Simulation summary

Formula	Symmetry	System	Method	Remark	Result	measured
ScGe$_2$(010)/Ge(110) junction	-	-	r²SCAN+rVV10	this method failed a lab check: work of separation	work per unit area to separate the interface into two free surfaces 2.03 J m⁻²	-
MgCd3S4	P-43m	holes	r²SCAN+SOC	-	Seebeck coefficient at 300 K and a carrier concentration of 1e+18 cm⁻³ 629 uV/K; Seebeck coefficient at 300 K and a carrier concentration of 1e+19 cm⁻³ 432 uV/K; Seebeck coefficient at 300 K and a carrier concentration of 1e+20 cm⁻³ 243 uV/K; Seebeck coefficient at 300 K and a carrier concentration of 1e+21 cm⁻³ 88 uV/K	-
Rb$_2$PdTe$_2$	Immm, #71	-	r²SCAN+rVV10	-	energy above the convex hull 0.0 meV/atom; cohesive energy of the solid 3.16 eV per atom; crystal density 5.12 g/cm^3; energy of formation including the spin-orbit interaction -0.929 eV per atom	-
Bi$_2$Ge$_3$O$_9$	P6$_3$/m, #176	-	r2SCAN	-	mean longitudinal optical phonon energy 54 meV	-
Zr$_2$Ni$_2$GaBi	I$\bar{4}$2d, #122	-	r2SCAN	-	electron density-of-states effective mass 1.2 m₀; electron effective density of states (Nc) at 300 K 3.1e+19 cm^-3; energy separation between the two lowest conduction bands 0.00 eV; effective mass of holes 1.1 m₀; m$_{dh}$* 3.4 m₀; effective density of states for holes at T = 300 K 1.6e+20 cm^-3	-
K$_2$MgH$_4$	I4/mmm, #139	hydrogen self-interstitial, in equilibrium with the phases into which the crystal would decompose	r²SCAN with HSE06 band edges	-	E$_{form}$ at the VBM (q = +1) -0.69 eV; E$_{form}$ at the VBM (q = 0) 2.30 eV; E$_{form}$ at the VBM (q = -1) 4.82 eV	-
FeNbTe$_2$	Pmna, #53	-	r²SCAN+rVV10	-	5p orbital population per Te atom (occupied states) 4.3; Te 5p-band center vs. E$_F$ (occupied states) -3.54 eV	-
Mg2GaAl	C2/m	-	r2SCAN	-	mean atomic volume 18.7 Å^3/atom	-
Ag2SnSe3	Imm2	Al on Sn's site	HSE06	-	trap level E$_t$ − E$_v$ (0/−1) 0.08 eV; trap depth E$_c$ − E$_t$ (0/−1) 0.03 eV	-
DyAs	Fm-3m	-	r²SCAN0	-	heat of formation -1.92 eV per atom	formation enthalpy = -78.1 kcal/mol (NaCl structure)
Ir$_3$Zn$_4$	P6$_3$/m, #176	-	r2SCAN	-	reflectivity for light of wavelength 450 nm 55 %; reflectivity for light of wavelength 550 nm 60 %; reflectivity for light of wavelength 633 nm 61 %; reflectivity for light of wavelength 650 nm 61 %	-
Nb2MoPt	Fm-3m	-	r2SCAN	-	crystal density 11.85 g/cm^3; mean nearest-neighbor separation 2.789 Å; a 6.441 Å; mean distance d$_{avg}$ of the 8 nearest atoms from the Pt site 2.789 Å	-
B$_2$PSb(11$\bar{2}$0) surface	R3m, #160	8.6 Å film	sX-LDA	-	theoretical minimum vertical band gap 0.944 eV	-
Ba$_2$SrRuO$_5$	Immm, #71	-	HSE06	-	theoretical electronic band gap 0.00 eV	-
InGaS3	Cmc21	-2% uniaxial strain along [100]	HSE06+D3(BJ)	-	theoretical minimum vertical band gap 3.102 eV; strain energy per atom 2.963 meV/atom; tension-positive uniaxial stress -2.201 GPa	unstrained InGaS3 (P61): band gap = 2.73 eV (imaging spectroscopic ellipsometry)
Zr$_5$Se	C2/m, #12	-	r2SCAN	-	mean atomic volume 21.7 Å^3/atom	-